Computed values

When Sr5Ag4In (P4/mmm) is calculated with r2SCAN, the resistivity–mean free path product along the worst axis is 28.9 ×10⁻¹⁶ Ω m².
When Zr5Ru4Ag (P4/mmm) is calculated with r2SCAN (remark: metallic, and in good metals electrons carry most of the heat), the bulk-to-shear modulus ratio is 2.43, the longitudinal speed of sound is 5.38 km s⁻¹, the shear wave velocity is 2.77 km s⁻¹, the average sound velocity is 3.10 km s⁻¹, the Θ_D is 353 K and the κ_min is 0.89 W/m-K.
We ran r2SCAN+U on Sr3CuFe2O9 (P-3m1) and found that its copper site moment is -0.82 μ_B and its iron site moment is 3.15 μ_B.
We ran r2SCAN+rVV10 on C13H23N3O3 (P1) and found that its 45 component of the elastic stiffness tensor in Voigt notation is -2.3 GPa, its 46 component of the elastic stiffness tensor in Voigt notation is -1.0 GPa and its 56 component of the elastic stiffness tensor in Voigt notation is 0.4 GPa.
We ran r2SCAN on Cs2HgBr (001) (Cmcm) (5.2 Å film) and found that its mean NN distance is 3.387 Å, its slab thickness between the outermost nuclei is 3.285 Å and its closest atom–atom distance is 2.925 Å.
When La (Fm-3m) is measured, the volume is 37.03 Å³/atom (diffraction). When La (Im-3m) is calculated with PBEsol+D3(BJ), the volume per atom is 32 Å^3/atom.
We ran r2SCAN on Ca2InF7 (P21/c) and found that its m_e* (6° from [100]) is 0.60 m₀, its b-axis electron effective mass is 0.61 m₀ and its electron effective mass m_e* at 6° from the (001) normal is 0.69 m₀.
We ran HSE06 on a vacancy on the Pb sublattice (V_Pb) in NaPbB5O9 (P21/c) and found that its (−1/−2) level's depth below the conduction band minimum is 4.31 eV.
We ran r2SCAN on Ba2InSbO6 (Fm-3m) and found that its modulus of elasticity in shear is 90 GPa and its E-modulus is 225 GPa.
When Co(SO4)F (P-1) is calculated with r2SCAN+U, the 11 component of the elastic stiffness tensor in Voigt notation is 104 GPa, the 12 component of the elastic stiffness tensor in Voigt notation is 43.8 GPa, the 13 component of the elastic stiffness tensor in Voigt notation is 25.5 GPa, the 22 component of the elastic stiffness tensor in Voigt notation is 100 GPa, the 23 component of the elastic stiffness tensor in Voigt notation is 37.2 GPa and the 33 component of the elastic stiffness tensor in Voigt notation is 137 GPa.
When O vacancy in Mg3TeO6 (R3) (site 9b at 0.05 0.37 0.28, in the growth that favours it most) is calculated with r2SCAN with HSE06 band edges (remark: further charges may be stable), the defect formation energy at the valence band maximum (q = +2) is -2.75 eV, the defect formation energy at the valence band maximum (q = +1) is -0.38 eV and the defect formation energy at the valence band maximum (q = 0) is 2.45 eV.
When BaSnTe2 (P21/c) is calculated with r2SCAN+rVV10, the hydrostatic pressure coefficient of the energy gap is -207 meV/GPa, the computed bandgap volume deformation potential α_V is 3.35 eV, the computed direct-gap volume deformation potential a_V is 2.29 eV and the bulk modulus is 16.2 GPa.
We ran r2SCAN on Mg13Ir3 (10-11) (R-3c) (top layer a half-occupied layer of Mg, then Mg, Ir, 3 Mg, Ir, Mg, 2 Mg, Mg, Mg2Ir, Mg and 2 Mg) and found that its work function is 3.6 eV.
We ran r2SCAN on Nb2Ru (P-3m1) (at 2 GPa) and found that its dilatation ΔV/V is -0.852 %.
When Ni2SnS3 (P-3m1) is calculated with r2SCAN, the DOS(E_F) is 0.29 per eV per atom.
When VMn2Pd9 (P4/mmm) is calculated with r2SCAN, the μ_0M_s is 0.52 T and the P(E_F) is -40 %.
When Sr2RhIr3Ge4 (P-4m2) is calculated with r2SCAN, the N_4d(E_F) of Sr in states/(eV·Sr atom) is 0.35, the N_4d(E_F) of Rh in states/(eV·Rh atom) is 0.30, the N_5d(E_F) of Ir in states/(eV·Ir atom) is 0.49, the N_4s(E_F) of Ge in states/(eV·Ge atom) is 0.048 and the N_4p(E_F) of Ge in states/(eV·Ge atom) is 0.36.
We ran r2SCAN+SOC on conduction electrons in SrBi2O4 (R-3m) and found that its 300 K Seebeck coefficient when doped to 1e+18 carriers per cubic centimeter is -707 μV K⁻¹, its 300 K Seebeck coefficient when doped to 1e+19 carriers per cubic centimeter is -508 μV K⁻¹, its 300 K Seebeck coefficient when doped to 1e+20 carriers per cubic centimeter is -310 μV K⁻¹ and its 300 K Seebeck coefficient when doped to 1e+21 carriers per cubic centimeter is -116 μV K⁻¹.
We ran r2SCAN+U shifted to the HSE06 gap on weberite-type Na2MgCrF7 and found that its refractive index along the a axis at 589 nm is 1.43, its b-axis refractive index at 589 nm is 1.42 and its index of refraction along c at a wavelength of 589 nm is 1.42.
We ran r2SCAN+rVV10 on a-Te61Ge28Sn11 (remark: a learned potential made the glass) and found that its mass density is 5.605 g/cm3, its E-modulus is 24.404 GPa, its mean coordination number (MCN) is 2.810, its mean bond distance is 2.774 Å and its formation energy E_f is 0.007 eV/atom.
When hexagonal WN(0001)/monoclinic B4C(010) is calculated with r2SCAN+rVV10 (remark: this method failed a lab check: work of separation), the work of interfacial separation is 5.99 J/m².
We ran PBEsol on Mg2HgS2Te (Cm) and found that its average Mg-site bond length (4 nearest neighbors) is 2.571 Å.
When MgHfNiZn (110) (F-43m) (4.4 Å film) is calculated with HSE06 (remark: doubtful: it includes the strain energy of another functional's geometry), the E_surf is 1.4 J/m².
We ran r2SCAN+rVV10 with HSE06 band edges on Al on Si's site in Ac3Si2S8I (C2/c) (in the growth that favours it most) (remark: further charges may be stable) and found that its defect formation energy at mid-gap is -0.13 eV.
When MgHfN2 (R-3m) is calculated with LDA, the volume per atom is 11 Å^3/atom.
When ScGeNbO6 (P42nm) is calculated with r2SCAN (remark: signs depend on the cell's orientation), the e15 coefficient is 1.01 C/m², the e31 coefficient is 0.86 C/m² and the e33 coefficient is 0.38 C/m².
When Mg2PdPt5 (Pbam) is calculated with r2SCAN, the Pd quadrupolar coupling constant C_Q (absolute value) is 60.8 MHz and the highest ν_NQR(Pd) is 18.1 MHz.
When TiTaFeCoAs2 (Pmm2) is calculated with r2SCAN, the formation energy from the elements is -0.6 eV/atom.
We ran r2SCAN on Sc2MnPd9 (P4/mmm) and found that its volume per atom is 15 Å^3/atom.
We ran LDA on Ag3AuSe2 (R-3m) (remark: doubtful: it relaxed to a cell whose proportions differ from the given one's by over 8%) and found that its m_e* is 0.44 m₀.
We ran the RPA on the rivals' mixture (on r2SCAN's orbitals) on Ca2MoO5 (C2) and found that its RPA energy relative to competing phases is 78 meV atom⁻¹.
When YMo3O6 (Ia-3) is calculated with r2SCAN+U, the magnetization allowing for noncollinear spins is 0.00 T and the E_FM − E_min (minimum over collinear and non-collinear orders) is 20 meV per magnetic atom.